First-principles data

When ZnBeTe$_2$ (I$\bar{4}$2d) is calculated with HSE06+D3, the theoretical direct band gap is 2.72 eV, the theoretical electronic band gap E$_g$ with SOC included is 2.36 eV, the mass density is 5.66 g/cm³ and the E$_{compound}$ − E$_{competing}$ phases is 8 meV/atom. When baddeleyite-type TiO$_2$ (P2$_1$/c) is calculated with DFT-HSE06, the theoretical direct band gap is 3.93 eV. In experiments on TiO2 (anatase, I41/amd), the smallest direct gap is 3.98 eV (experiment quoted from earlier work). We ran DFT-HSE06 on Co$_3$MnS$_4$ (P$\bar{4}$3m) and found that its theoretical direct band gap is 2.36 eV. We ran r2SCAN+rVV10 on KAg$_2$AsSe$_3$S (Cm) and found that its theoretical direct band gap is 0.88 eV. We ran DFT-HSE06 on Cs$_2$B$_4$O$_5$(OH)$_4$·H$_2$O (P$\bar{1}$) and found that its theoretical direct band gap is 6.95 eV and its theoretical electronic band gap E$_g$ with SOC included is 6.91 eV. We ran G0W0 from r2SCAN, plus r2SCAN's shift by spin-orbit coupling on ZnAl2O4 spinel (Fd-3m) (on the r2SCAN structure) and found that its theoretical direct band gap is 7.22 eV. When C (Fd-3m) (on the r2SCAN structure) is calculated with an optimally tuned hybrid, the theoretical direct band gap is 7.56 eV. Measurements on it find a smallest direct gap of 7.12 eV (diamond, onset of direct absorption, natural diamond, optical absorption). When La$_3$CuGeSe$_7$ (P6$_3$) is calculated with PBE0, the theoretical direct band gap is 2.97 eV. When it is measured, the band gap is 2.0 eV (hexagonal, approximate value). When triclinic FeVO$_4$ (P$\bar{1}$) is calculated with DFT-HSE06, the theoretical direct band gap is 3.60 eV. In experiments on it, the optical gap is 2.1 eV. When ordered ZnSb$_{1.5}$As$_{0.5}$ (P2$_1$/c) is calculated with DFT-HSE06, the theoretical direct band gap is 0.59 eV. When KSrMnO$_4$ (P2$_1$2$_1$2$_1$) is calculated with DFT-HSE06, the theoretical direct band gap is 3.50 eV. When chalcopyrite-type AgFeS$_2$ is calculated with GW (G0W0 from r2SCAN), the theoretical direct band gap is 1.87 eV, the theoretical electronic band gap E$_g$ with SOC included is 1.58 eV, the VBM quasiparticle weight Z is 0.71 and the quasiparticle renormalization factor Z at the CBM is 0.61. Experimentally, AgFeS2 (I-42d) has a band gap of 0.88 eV (nanostructure, optical measurements on nanowire ensembles).